Computed values

compound; symmetry; system; method; remark; theoretical energy gap [eV]; lab value
wurtzite-derived Zn2PN3; -; +2% biaxial strain in the (010) plane, other dimensions held; B1WC; -; 3.72; unstrained Zn2PN3 (Cmc21): band gap = 3.8 eV (powder, 295 K, diffuse reflectance)
Br1 Cs2 I1 O1 Rb2; I4mm; -; GW (G₀W₀@PBEsol); -; 2.54; -
Cd1 Pb3 S5 Sn1; R3m; -1% uniaxial strain along [0001]; RS-DDH; -; 0.61; -
FeGaO4; I41md; -; DFT-r2SCAN; doubtful: the gap is so narrow that the bands may be crossed or inverted; 0.12; -
RbGdMnTe3; Cmcm; -; r²SCAN+rVV10; -; 1.71; -
F2 Fe1 O4 P1 Sr1; P21/c; -; DFT-HSE06; -; 3.62; -
Ni1 Pt1 W1; I4mm; -; DFT-HSE06; -; 0.00; -
wolfram (W); Fd-3m; -; DFT-r2SCAN; -; 0.00; W (Im-3m): band gap = 0 eV (a metal, no gap)
Ag2 Au3 S3; C2; -; r²SCAN+rVV10; -; 0.00; -
F5 Pd1 Rb2; P4/mmm; at 7.5 GPa; HSE12s; -; 0.00; -
Ir1 Ni5; Cmmm; -1.5% biaxial strain in the (010) plane; DFT-HSE06; doubtful: the cell isn't fully relaxed; 0.00; -
Mn1 O6 P1 Sb1; Pbcn; -; DFT-HSE06; -; 3.18; -
Ac1 O6 Rh1 Tc1; P312; -; DFT-HSE06; -; 1.20; -
Ag2 Al1 In1 Se4; I-4; -; DFT-r2SCAN; -; 1.05; -
Eu2 Mo1 S12 Ta4 W1; Amm2; -; DFT-HSE06; -; 1.50; -
Cu5 Si1 Zn1; Cmcm; -; DFT-r2SCAN; -; 0.00; -